Simulation summary

## Pa-3 PtP2(100) on P4/nmm LaSF(001)
r2SCAN+rVV10 with HSE06 band edges results
VBM of PtP₂ relative to LaSF: 1.87 eV
CBM of PtP₂ relative to LaSF: 1.28 eV

## Mg₄HgS₅ [#160]
DFT-HSE06 results
heat of formation: -1.30 eV/atom

## C10H7F3N2O2S [P-1]
DFT-r2SCAN results
r2SCAN band gap before spin-orbit correction: 2.91 eV

## Cs₂LiInP₂ [#72]
r2SCAN+rVV10 results
principal component of the electric field gradient at the phosphorus site: -5.15 ×10²¹ V/m²
EFG asymmetry parameter η at the P site: 0.05

## PdSiS₃ [#12]
r2SCAN+rVV10 results
avg. distance from Si to its 4 NNs: 2.146 Å

## Ca₃Cu₄Zn₄ [#217]
DFT-r2SCAN results
principal component of the electric field gradient at the calcium site: -4.21 ×10²¹ V/m²
EFG asymmetry parameter η at the Ca site: 0.00
magnitude of C_Q(Ca): 4.15 MHz
highest Ca NQR frequency: 0.890 MHz
principal component of the electric field gradient at the copper site: -1.04 ×10²¹ V/m²
EFG asymmetry parameter η at the Cu site: 0.00

## AlBNP [#12]
MGGAC results
harmonic average of the effective mass of holes over crystal directions: 0.779 m₀

## MoNiPt [Imm2]
DFT-r2SCAN results
average Bader volume per Mo atom: 12.9 Å^3
average Bader volume per Ni atom: 11.1 Å^3
average Bader volume per Pt atom: 17.0 Å^3

## ethanedinitrile [#61]
RS-DDH results
calculated direct band gap: 8.580 eV

## Ti₂ZrS₅Se [#156]
DFT (LDA) results
heat of formation: -1.54 eV/atom

## zirconium orthosilicate [#141]
DFT-HSE06 results
calculated bandgap: 6.47 eV
measured: band gap 6.5 eV (body-centred tetragonal, approximate)

## pyrochlore yttrium hafnate, electron carriers
HSE06 + spin-orbit coupling results
S at carrier concentration 1e+18 cm⁻³ and T = 300 K: -436 uV/K
S at carrier concentration 1e+19 cm⁻³ and T = 300 K: -243 uV/K
S at carrier concentration 1e+20 cm⁻³ and T = 300 K: -86 uV/K
S at carrier concentration 1e+21 cm⁻³ and T = 300 K: -21 uV/K

## Mn₂BrCl₃ [#12]
r2SCAN+U+rVV10 results
energy above hull (E_hull): 4 meV per atom
crystal density: 3.41 g/cm³

## YFeCo [#74]
DFT-r2SCAN results
crystal density: 6.99 g/cm³
E_compound − E_competing phases: 72 meV per atom
atomization energy per atom: 4.58 eV/atom
DOS(E_F): 0.51 per eV per atom

## Al2O3 [Pna21]
DFT-r2SCAN results
remark: without LO-TO splitting
highest-frequency Γ mode without LO–TO splitting: 920 1/cm
measured: Al2O3 (corundum, R-3c): highest zone-centre phonon 751 cm⁻¹ (ceramic, Raman backscattering)

## β-gallia, S_{O}-Cl_{O} associate
DFT-HSE06 results
remark: Cl_O–S_O(+5) may not be converged; shallow levels aren't counted
highest stable charge state: 5 e

## melilite-type Na₂LiBe₂F₇, (1 0 1) surface, outermost layer F (out of 3 F), subsurface Na, 2 F (out of 3 F) and Be, from the bulk band edges
DFT-r2SCAN results
VBM depth below vacuum: 9.08 eV

## cubic perovskite BZO, point defect Dy_{Ba}, in the growth that favours it most
r2SCAN with HSE06 band edges results
remark: further charges may be stable
energy of formation for net charge +1 with the electron chemical potential at the VBM: -2.65 eV
energy of formation for net charge 0 with the electron chemical potential at the VBM: 2.04 eV

## Mg6ZnO7 [I4/mmm]
HSE06+BSE results
lowest direct exciton binding energy: 0.515 eV
optical gap (lowest bright exciton): 5.173 eV
BSE refractive index at 589 nm: 1.843

## MgGaB₆ [#64]
r2SCAN+rVV10 results
heat of formation: -0.02 eV/atom

## YAg₂Ga₂ [#129]
DFT-r2SCAN results
average Bader volume per Y atom: 17.2 Å^3
average Bader volume per Ag atom: 22.1 Å^3
average Bader volume per Ga atom: 18.5 Å^3

## CuGa₄Al [#140]
DFT-r2SCAN results
bare plasma frequency ω_pl: 6.87 eV
rms Fermi velocity ⟨v_F²⟩^(1/2): 9.64 ×10⁵ m/s
product of resistivity and mean free path: 11.0 ×10⁻¹⁶ Ω m²
ħω_p,min: 6.14 eV
maximum Drude plasma frequency: 8.13 eV
product of bulk resistivity and mean free path (ρ_0λ) along the optimal axis: 8.47 ×10⁻¹⁶ Ω m²

## alpha-Ta5Si3 [I4/mcm], at 300 K
DFT-r2SCAN results
cubic anharmonic force as a percentage of the harmonic force at classical thermal displacements: 11
Γ_4ph as a percentage of Γ_total for heat-carrying phonons: 4
percentage of lattice thermal conductivity from wave-like tunnelling: 1

## TiSn₂S₃Se₃ [#156]
r2SCAN+SOC results
calculated direct band gap: 0.472 eV